PBEsol+DMFT run on L21 VCo₂Ga finished: electronic heat capacity coefficient γ = 36.952 mJ/(mol K²)
PBEsol+DMFT run on Ti₂O₃ in C2/m finished: electronic heat capacity coefficient γ = 7.730 mJ/(mol K²)
PBEsol+DMFT run on MnGa₁₂ in Im-3 finished: electronic heat capacity coefficient γ = 23.00 mJ/(mol K²)
PBEsol+DMFT run on beta-MoB2 in R-3m finished: electronic heat capacity coefficient γ = 2.403 mJ/(mol K²) [expt.: MoB2 (phase not stated): Sommerfeld coefficient 3.39 mJ/(mol K²)]
PBEsol+DMFT run on ZrWV₂ in Fm-3m finished: electronic heat capacity coefficient γ = 21.984 mJ/(mol K²)
PBEsol+DMFT run on Ti₃In₂, slab cut parallel to the (10-11) plane, about 8 Å thick ({411} on the underlying cubic axes), with Al for the outermost In finished: electronic heat capacity coefficient γ = 27.215 mJ/(mol K²)
PBEsol+DMFT run on RhGe₂ in Fm-3m finished: electronic heat capacity coefficient γ = 2.967 mJ/(mol K²)
PBEsol+DMFT run on VFe₂Pt₂ in C2/m, +1% uniaxial strain along [010] finished: electronic heat capacity coefficient γ = 52.65 mJ/(mol K²)
PBEsol+DMFT run on Mn₃Si in Pm-3n finished: electronic heat capacity coefficient γ = 34.264 mJ/(mol K²) [expt.: Mn3Si (Fm-3m): Sommerfeld coefficient 68.8 mJ/(mol K²) (roughly, at low temperatures, from the heat capacity, on a polycrystal)]
PBEsol+DMFT run on Ca2IrNi3P4 in P-4m2, at 4 GPa finished: electronic heat capacity coefficient γ = 15.44 mJ/(mol K²)
PBEsol+DMFT run on HfTiN₂ (11-20) surface in R-3m, 4.6 Å film finished: electronic heat capacity coefficient γ = 6.084 mJ/(mol K²)
PBEsol+DMFT run on HfPdCo in I4mm finished: electronic heat capacity coefficient γ = 43.77 mJ/(mol K²)
PBEsol+DMFT run on FeSi2 in P6/mmm finished: electronic heat capacity coefficient γ = 50.01 mJ/(mol K²)
PBEsol+DMFT run on Ru₂CuO₆ (100) surface in P4₂/mnm, 4.5 Å film finished: electronic heat capacity coefficient γ = 46.953 mJ/(mol K²)
PBEsol+DMFT run on CoAg₃Zn₄ in P4/mmm finished: electronic heat capacity coefficient γ = 7.248 mJ/(mol K²)
PBEsol+DMFT run on NbAgCoNi3 in R3m finished: electronic heat capacity coefficient γ = 16.794 mJ/(mol K²)
PBEsol+DMFT run on V5MnFe4 in P4/mmm finished: electronic heat capacity coefficient γ = 124.9 mJ/(mol K²)
PBEsol+DMFT run on TiCoP in Pnma finished: electronic heat capacity coefficient γ = 1.416 mJ/(mol K²)
PBEsol+DMFT run on Ag₃Ir₂Co₅ in P3m1 finished: electronic heat capacity coefficient γ = 124.8 mJ/(mol K²)
PBEsol+DMFT run on NbNi₂ in Immm finished: electronic heat capacity coefficient γ = 6.747 mJ/(mol K²)
PBEsol+DMFT run on InNiSb in F-43m finished: electronic heat capacity coefficient γ = 3.009 mJ/(mol K²)
PBEsol+DMFT run on Hf₂NbS₃Te₃ in P3m1 finished: electronic heat capacity coefficient γ = 15.156 mJ/(mol K²)
PBEsol+DMFT run on NbV₂Si₆ in C222 finished: electronic heat capacity coefficient γ = 15.390 mJ/(mol K²)
PBEsol+DMFT run on BaCaRh₄In₂ in P2/m, +1.2% biaxial strain in the (001) plane finished: electronic heat capacity coefficient γ = 18.920 mJ/(mol K²)